We ran r2SCAN meta-GGA on Sc2MnNiGa4 (Amm2) and found that its E above hull is 58 meV/atom, its cohesive energy per atom is 3.97 eV atom⁻¹, its D(E<sub>F</sub>) is 0.31 per eV per atom, its bare Sommerfeld coefficient is 5.92 mJ/(mol K²) and its mass density is 6.23 g/cm3.
We ran PBEsol+DMFT on a (110)-oriented film of VMnAl<sub>2</sub> (thickness ~12 Å, Ga replacing the outermost Al atoms) and found that its electronic heat capacity coefficient is 16.040 mJ/(mol K²).
When Mn2RuGaN (P4/mmm) is calculated with PBEsol+DMFT, the electronic heat capacity coefficient is 75.40 mJ/(mol K²).
We ran r2SCAN meta-GGA on Ca2MgAg4Ga3 (P-4m2) and found that its E above hull is 88 meV/atom, its cohesive energy per atom is 2.87 eV atom⁻¹, its D(E<sub>F</sub>) is 0.49 per eV per atom, its bare Sommerfeld coefficient is 11.5 mJ/(mol K²) and its mass density is 5.88 g/cm3.
We ran r2SCAN meta-GGA on orthorhombic Pd<sub>5</sub>PtAg<sub>6</sub> (No. 71) and found that its E above hull is 30 meV/atom, its cohesive energy per atom is 3.66 eV atom⁻¹, its D(E<sub>F</sub>) is 0.35 per eV per atom, its bare Sommerfeld coefficient is 10.0 mJ/(mol K²), its mass density is 11.87 g/cm3 and its formation energy with SOC is -0.043 eV atom⁻¹.
When orthorhombic V<sub>4</sub>RuIr<sub>3</sub> (No. 26) is calculated with r2SCAN meta-GGA, the E above hull is 0.0 meV/atom, the cohesive energy per atom is 6.34 eV atom⁻¹, the D(E<sub>F</sub>) is 0.36 per eV per atom, the bare Sommerfeld coefficient is 6.80 mJ/(mol K²), the mass density is 13.44 g/cm3 and the formation energy with SOC is -0.540 eV atom⁻¹.
We ran PBEsol+DMFT on hexagonal NiCu<sub>2</sub>Sn<sub>2</sub> (No. 187) and found that its electronic heat capacity coefficient is 3.345 mJ/(mol K²).
We ran PBEsol+DMFT on tetragonal PdIr<sub>7</sub>Si<sub>4</sub> (No. 121) and found that its electronic heat capacity coefficient is 20.35 mJ/(mol K²).
We ran r2SCAN meta-GGA on rhombohedral Ba<sub>2</sub>Rh<sub>3</sub>Sn (No. 166) and found that its cohesive energy per atom is 4.36 eV atom⁻¹, its D(E<sub>F</sub>) is 0.50 per eV per atom, its bare Sommerfeld coefficient is 7.08 mJ/(mol K²), its mass density is 8.80 g/cm3 and its formation energy with SOC is -0.420 eV atom⁻¹.
When monoclinic La<sub>2</sub>MnGaO<sub>6</sub> (No. 14) is calculated with r2SCAN+U, the vibrational entropy at 50 K is 14 J/(mol K), the vibrational entropy at 100 K is 55 J/(mol K), the vibrational entropy at 200 K is 143 J/(mol K), the vibrational entropy at 298 K is 217 J/(mol K), the vibrational entropy at 600 K is 372 J/(mol K) and the vibrational entropy at 1000 K is 495 J/(mol K).
When NbNi2Si (Fm-3m) is calculated with PBEsol+DMFT, the electronic heat capacity coefficient is 5.216 mJ/(mol K²).
When tetragonal Ca<sub>4</sub>PuSe<sub>5</sub> (No. 139) is calculated with r2SCAN+rVV10, the E above hull is 18 meV/atom, the cohesive energy per atom is 4.84 eV atom⁻¹, the D(E<sub>F</sub>) is 0.16 per eV per atom, the bare Sommerfeld coefficient is 3.8 mJ/(mol K²), the mass density is 5.14 g/cm3 and the formation energy with SOC is -2.209 eV atom⁻¹.
When monoclinic La<sub>3</sub>AgGa<sub>3</sub> (No. 12) is calculated with r2SCAN meta-GGA, the E above hull is 23 meV/atom, the cohesive energy per atom is 3.93 eV atom⁻¹, the D(E<sub>F</sub>) is 0.52 per eV per atom, the bare Sommerfeld coefficient is 8.68 mJ/(mol K²) and the mass density is 6.62 g/cm3.
We ran r2SCAN meta-GGA on TmCo3P2 (Pmmn) and found that its E above hull is 1 meV/atom, its D(E<sub>F</sub>) is 0.43 per eV per atom, its bare Sommerfeld coefficient is 6.06 mJ/(mol K²), its mass density is 8.92 g/cm3 and its total mag. moment w/o 4f contribution is 1.08 μB per formula unit.
When HfNbTe4 (P-3m1) is calculated with PBEsol+DMFT, the electronic heat capacity coefficient is 8.880 mJ/(mol K²).
When cubic VRuIrGa (No. 216) is calculated with PBEsol+DMFT, the electronic heat capacity coefficient is 19.824 mJ/(mol K²).
We ran r2SCAN meta-GGA on monoclinic Pd<sub>6</sub>AuBi<sub>2</sub> (No. 12) and found that its E above hull is 22 meV/atom, its cohesive energy per atom is 3.83 eV atom⁻¹, its D(E<sub>F</sub>) is 0.37 per eV per atom, its bare Sommerfeld coefficient is 7.92 mJ/(mol K²), its mass density is 13.24 g/cm3 and its formation energy with SOC is -0.151 eV atom⁻¹.
When orthorhombic RbCdBr<sub>3</sub> (No. 62) is calculated with r2SCAN+rVV10, the vibrational entropy at 50 K is 49.0 J/(mol K), the vibrational entropy at 100 K is 112.5 J/(mol K), the vibrational entropy at 200 K is 192.0 J/(mol K), the vibrational entropy at 298 K is 240.5 J/(mol K), the vibrational entropy at 600 K is 326.5 J/(mol K) and the vibrational entropy at 1000 K is 390.0 J/(mol K).
We ran r2SCAN meta-GGA on tetragonal Zr<sub>4</sub>ON (No. 109) and found that its E above hull is 20 meV/atom, its cohesive energy per atom is 6.73 eV atom⁻¹, its D(E<sub>F</sub>) is 0.40 per eV per atom, its bare Sommerfeld coefficient is 5.70 mJ/(mol K²) and its mass density is 6.81 g/cm3.
When monoclinic La<sub>6</sub>SnBi<sub>5</sub> (No. 12) is calculated with r2SCAN+rVV10, the E above hull is 50 meV/atom, the cohesive energy per atom is 4.66 eV atom⁻¹, the D(E<sub>F</sub>) is 0.49 per eV per atom, the bare Sommerfeld coefficient is 14.0 mJ/(mol K²), the mass density is 7.65 g/cm3 and the formation energy with SOC is -1.207 eV atom⁻¹.
When monoclinic Co<sub>4</sub>RhIr<sub>3</sub> (No. 12) is calculated with r2SCAN meta-GGA, the E above hull is 76 meV/atom, the cohesive energy per atom is 5.65 eV atom⁻¹, the D(E<sub>F</sub>) is 1.06 per eV per atom, the bare Sommerfeld coefficient is 20.00 mJ/(mol K²), the mass density is 14.99 g/cm3 and the formation energy with SOC is 0.056 eV atom⁻¹.
We ran r2SCAN meta-GGA on Mg3P2 (Ia-3) and found that its 300 K volume is 21.91 A^3/atom, its density ρ at T = 300 K is 2.04 g/cm3, its bulk modulus K<sub>0</sub> in the static approximation is 62 GPa, its incompressibility at 0 K is 60 GPa, its incompressibility at 300 K is 60 GPa and its Cp at 300 K is 111.5 J/(mol K). In the lab, Mg3P2 (Ia-3) shows a volume of 21.65 Å³/atom (diffraction) and a density of 2.05 g/cm³.
We ran r2SCAN meta-GGA on tetragonal RuGa<sub>2</sub> (No. 139) and found that its lowest zone-center optical phonon frequency (negative if imaginary) is 175.9 cm-1, its linear CTE α<sub>avg</sub> (300 K) is 10.07 10⁻⁶/K, its CTE perpendicular to c at 300 K is 8.989 10⁻⁶/K, its linear thermal expansivity along c at 300 K is 12.23 10⁻⁶/K, its Grüneisen constant γ at 300 K is 1.974 and its heat capacity at 300 K under constant pressure is 71.40 J/(mol K). In the lab, RuGa2 (Fddd) shows a heat capacity of 72.15 J/(mol K) (polycrystal, 300 K, laser flash).
We ran r2SCAN meta-GGA on ZnCr5Se8 (F-43m) and found that its vibrational entropy at 50 K is 46 J/(mol K), its vibrational entropy at 100 K is 151 J/(mol K), its vibrational entropy at 200 K is 336 J/(mol K), its vibrational entropy at 298 K is 462 J/(mol K), its vibrational entropy at 600 K is 699 J/(mol K) and its vibrational entropy at 1000 K is 875 J/(mol K).